First-principles data

Within r2SCAN, BDy3O9W [P6_3] is found to have a mean electron mass of 2.60 m_e.
La2FeAlO6 [R-3] was studied in r²SCAN+U (remark: without LO-TO splitting), where its top optical phonon equals 733 cm-1.
HfO5Y2 [Cmcm] was studied in r2SCAN, where its hole mass (along c) equals 1.1 m_e, its hole mass (along b) equals 4.0 m_e and its hole mass (along a) equals 4.1 m_e.
FK3Po [Pm-3m] was studied in r²SCAN+rVV10, where its energy above hull equals 0.0 meV/atom, its cohesive energy equals 3.11 eV/atom, its density equals 3.89 g/cm³ and its formation energy with spin-orbit coupling equals -1.841 eV/atom.
Within r²SCAN+rVV10, WC-type HfS is found to have a spin polarisation of the current, negative for the minority spin of 0.00 %, a root-mean-square Fermi velocity of 3.40 10⁵ m/s, a lowest plasma frequency of any direction of 0.91 eV, a resistivity times mean free path of 202.3 10⁻¹⁶ Ω m², a resistivity times mean free path, along the best axis of 176.7 10⁻¹⁶ Ω m² and a resistivity times mean free path, along the worst axis of 218.2 10⁻¹⁶ Ω m².
The (010) face of FNiSb [Pmmn] (outermost layer half a plane of FNiSb, subsurface FNiSb) was studied in r2SCAN, where its outer atoms move out from slab middle (Ni) equals -1.11 Å, its outer atoms move out from slab middle (Sb) equals -0.07 Å and its outer atoms move out from slab middle (F) equals 0.41 Å.
BiSiTe3 [R-3] was studied in r²SCAN+rVV10, where its mean electron mass equals 0.17 m_e.
Within r2SCAN, LiBaPu2N4 [Cmcm] is found to have a sizes of spin moments (with spin-orbit coupling, Pu) of 3.16 μB, a sizes of spin moments (with spin-orbit coupling, N) of 0.20 μB and a net spin moment (with spin-orbit coupling) of 6.69 μB per formula unit.
Cd2STe [Pmn21] (at 1 GPa) was studied in PBEsol, where its lowest optical phonon at the zone centre (negative if imaginary) equals 29.30 cm⁻¹.
C12H8Br2O4S2 [C2/c] was studied in HSE06, where its computed band gap equals 2.7 eV.
Within r2SCAN, AgBaPdSn2 [P4/nmm] is found to have a wavelength (dip in reflectance) of 400 nm and a reflectance (dip in reflectance) of 27 %.
Al3N3OZn [P3m1] was studied in r2SCAN, where its bulk modulus equals 196 GPa.
Within r²SCAN with HSE06 band edges, an O monovacancy (V_O) in Li2O [Fm-3m] (at the defect's most favorable μ limit) (remark: further charges may be stable) is found to have a formation energy with Fermi level at valence band top (charge +2) of -4.55 eV, a formation energy with Fermi level at valence band top (charge +1) of -2.44 eV and a formation energy with Fermi level at valence band top (charge 0) of 1.35 eV.
Within r²SCAN with independent particles and HSE06's gap, at 589 nm, gahnite (Al2O4Zn) (gap: HSE06, wavelength: 589, thickness: 500) is found to have a refractive index at 589 nm, if that lies below the direct gap of 1.748 and a birefringence at 589 nm, if that lies below the direct gap of 0.000.
Within r2SCAN, O6Sc2Te [P4_2/mnm] is found to have a shear modulus of 96.3 GPa, a Young's modulus of 247 GPa, a Poisson ratio of 0.28, a density of 4.90 g/cm³, a hydrostatic bulk modulus of 188 GPa and a universal anisotropy index of 1.2.
MgNbRu2 [P4/mmm] was studied in r2SCAN, where its interband ε2 (0.5 eV) equals 56, its interband ε2 (0.75 eV) equals 24, its interband ε2 (1 eV) equals 15, its interband ε2 (1.25 eV) equals 12, its interband ε2 (1.5 eV) equals 12 and its interband ε2 (2 eV) equals 26.
Within r²SCAN+rVV10, a Se(10-10)/Ba3Nb2O8(0001) stack is found to have a work of separation of 0.34 J/m², a shortest distance across of 2.83 Å and an interface dipole of 1.09 eV.
Mn4NbV [F-43m] was studied in r2SCAN, where its mean Bader basin volume (Nb) equals 15.9 Å³, its mean Bader basin volume (V) equals 12.3 Å³ and its mean Bader basin volume (Mn) equals 13.7 Å³.
CrHfF6 [I4/mmm] (at 6 GPa) was studied in PBEsol, where its change in volume equals -6.764 %.
Al0.9375Ga0.0625As0.0625P0.9375/Al0.75Ga0.25As0.125P0.875 on a (001) AlAs0.0625P0.9375 substrate was studied in HSE06 with spin–orbit coupling, where its electron barrier from the first layer into the second equals 0.126 eV, its hole barrier from the first layer into the second equals -0.170 eV, its computed first layer's gap equals 2.206 eV and its computed second layer's gap equals 2.162 eV.
Within an estimate of Ce³⁺'s light (r²SCAN+U ΔSCF and a learned potential's force constants), Al2Ca2O7Si [P2_1] is found to have an estimated Stokes shift of Ce³⁺ of 0.31 eV and an estimated width of each of Ce³⁺'s two emission bands at 300 K of 232 meV.
Within the RPA on a reaction (on r²SCAN's orbitals), YCo2Si2 [I4/mmm] is found to have an energy given off on taking up solid S by the RPA of 2.65 eV per S atom.
Within r2SCAN, Fe2Ni5Pt4 [C2/m] is found to have a mean Bader basin volume (Fe) of 10.1 Å³, a mean Bader basin volume (Ni) of 10.7 Å³ and a mean Bader basin volume (Pt) of 16.6 Å³.
Within r²SCAN with HSE06 band edges, Ca-site Li (Li_Ca) in B2Ca3N4 [Pnnm] (at (x, y, z) = (0.25, 0.24, 0), Wyckoff 4g) (remark: further charges may be stable) is found to have an emission width at 300 K (electron capture at charge 0) of 0.51 eV.
Within r2SCAN, C2IrU2 [I4/mmm] is found to have a states at the Fermi level of 0.67 per eV per atom.
Within r²SCAN+U, CeCl4In [C2/c] is found to have an electron density of states mass of 31 m_e, an effective density of conduction states at 300 K of 4.3e+21 per cm³, a distance to the next conduction band of its spin of 0.00 eV, a hole density of states mass of 34 m_e, an effective density of valence states at 300 K of 4.9e+21 per cm³ and a distance to the next valence band of its spin of 0.39 eV.
Within r²SCAN+U, MnNaO4V [Pnma] is found to have an electron density of states mass of 11 m_e, an effective density of conduction states at 300 K of 9.2e+20 per cm³, a distance to the next conduction band of its spin of 0.00 eV, a hole mass of 25 m_e, a hole density of states mass of 19 m_e and an effective density of valence states at 300 K of 2.1e+21 per cm³.
Within PBEsol, BrH4ILiNaO2 [Pm] (P = 2 GPa) is found to have a lowest optical phonon at the zone centre (negative if imaginary) of 65.09 cm⁻¹, a mean electronic relative permittivity of 3.133 and a long-wavelength refractive index (mean over directions) of 1.770.
Within r2SCAN, PbTi5 [P2/m] is found to have a volume of 18 Å³/atom.
Within r2SCAN, the interface between PtTe and AlN(0001) is found to have an interface energy of 1.78 J/m².
Within r2SCAN, BrF6Rb [R-3] is found to have a field gradient Vzz (Rb) of 1.14 ×10²¹ V/m², a field gradient's asymmetry (Rb) of 0.00, a quadrupole coupling size (Rb) of 3.67 MHz, a highest NQR line (Rb) of 1.83 MHz, a field gradient Vzz (Br) of 0.85 ×10²¹ V/m² and a field gradient's asymmetry (Br) of 0.00.
Within MACE-MPA-0 (machine-learned potential), CrB-type BMo ((100) biaxial strain, ε = +3.6%) is found to have a lowest optical phonon at the zone centre (negative if imaginary) of 144.3 cm⁻¹.